Within RPBE, NaO₅SiV in C2/c (compare: mixture) is found to have a volume calculated with the RPBE functional of 11.39 A^3/atom and a RPBE formation energy of -2.207 eV/atom.
SrMnCl4 in I41/a (compare: mixture) was studied in RPBE, where its volume calculated with the RPBE functional equals 28.90 A^3/atom, its RPBE formation energy equals -1.794 eV/atom and its maximum local magnetic moment (RPBE) equals 4.28 μB.
Within RPBE, Cr2P2O7 in C2/m (compare: mixture) is found to have a volume calculated with the RPBE functional of 13.34 A^3/atom, a RPBE formation energy of -1.796 eV/atom and a maximum local magnetic moment (RPBE) of 3.04 μB. Measurements on Cr2P2O7 (C2/c) find a volume of 11.83 Å³/atom (140 K, diffraction).
C₂Cl₃O₂Pt₂ in Cm (compare: mixture) was studied in RPBE, where its volume calculated with the RPBE functional equals 33.71 A^3/atom and its RPBE formation energy equals -0.578 eV/atom.
Within RPBE, H₂Hf₂Pd in I4/mmm (compare: mixture) is found to have a volume calculated with the RPBE functional of 12.96 A^3/atom and a RPBE formation energy of -0.453 eV/atom.
LiSn₂ in P4/mmm (compare: mixture) was studied in RPBE, where its volume calculated with the RPBE functional equals 24.35 A^3/atom and its RPBE formation energy equals -0.171 eV/atom.
Within RPBE, iron trialuminide (FeAl₃) in P4₂/mnm (compare: mixture) is found to have a volume calculated with the RPBE functional of 15.95 A^3/atom and a RPBE formation energy of -0.299 eV/atom. Measurements on FeAl3 (C2/m) find a formation enthalpy of -0.273 eV/atom (298 K).